formula & symmetry & case & experiment & theory & result \\
\hline
Lu3BiN & Pm-3m & - & - & PBE & mean atomic volume 21.1 Å³/atom \\
Ba₂SiP₄ & I4̄2d, tetragonal & - & - & r²SCAN & density 3.88 g cm⁻³; E_compound − E_competing phases -44 meV/atom; E_coh 4.14 eV atom⁻¹ \\
Al₃P₂N & P3m1, trigonal & - & - & PBEsol & lowest zone-center optical phonon frequency (negative if imaginary) 86.78 cm^-1 \\
1H-CaAlSi & P-6m2 & - & - & r²SCAN & density 2.36 g cm⁻³; E_coh 3.89 eV atom⁻¹; density of states at the Fermi level 0.319 per eV per atom \\
L21 Pd₂ZrAl & - & - & - & r²SCAN & heat of formation -0.83 eV atom⁻¹ \\
Ag₂HgSnS₄ & I4̄, tetragonal & - & - & r²SCAN+rVV10 & incompressibility 60 GPa \\
KHoTi₂O₆ & Pbcm, orthorhombic & - & - & r²SCAN & density 5.71 g cm⁻³; E_compound − E_competing phases 10 meV/atom \\
Li₂ThSb₂ & P3̄m1, trigonal & temperature: 300, grain: 50 & - & r²SCAN+rVV10 & ratio of maximum to minimum directional lattice thermal conductivity at 300 K from the Boltzmann transport equation with the r2SCAN functional 1.73; mean κ_lat at 300 K with no phonon–isotope scattering (r2SCAN phonon BTE) 8.43 W/(m K); off-diagonal share of the lattice thermal conductivity at 300 K from r2SCAN Boltzmann transport 1 %; four-phonon (4ph) share of scattering among the phonons responsible for heat transport at 300 K from the Peierls–Boltzmann equation in r2SCAN 14 %; fraction of lattice thermal conductivity κL retained in 50 nm grains at 300 K in r2SCAN with van der Waals interactions 41 % \\
CrP₂H & R3̄m, rhombohedral & - & - & r²SCAN+rVV10 & density 3.65 g cm⁻³; E_compound − E_competing phases 142 meV/atom; E_coh 3.49 eV atom⁻¹ \\
TmAgSi & P-62m & - & - & r²SCAN & incompressibility 101 GPa \\
α-germanium telluride & - & P = 2 GPa & GeTe (Fm-3m) at ambient pressure: volume 27.27 Å³/atom (diffraction) & PBEsol & mean atomic volume 25.1 Å³/atom \\
Ba2OBr2 & Ibam & - & - & HSE06 & calculated minimum direct energy gap 4.59 eV \\
Cs3Ba2SbBr4 & R-3m & - & - & r²SCAN & mean atomic volume 46.2 Å³/atom \\
CsRh₂S₂ & I4/mmm, tetragonal & - & - & r²SCAN & current spin polarization P (majority minus minority) 17 %; min. plasma freq. over all directions 1.75 eV; highest Drude plasma frequency along any direction 4.30 eV; ρλ product 15.5 10⁻¹⁶ Ω m²; ρ0λ along the optimal transport axis 11.2 10⁻¹⁶ Ω m²; highest ρλ among the transport axes 62.2 10⁻¹⁶ Ω m² \\
NbNCl & Pmmn, orthorhombic & - & - & HSE06+D3 & mean atomic volume 16.6 Å³/atom \\
Ag2HgO2 & P41212 & - & - & HSE06 & net magnetic moment μ 0.00 μB per atom \\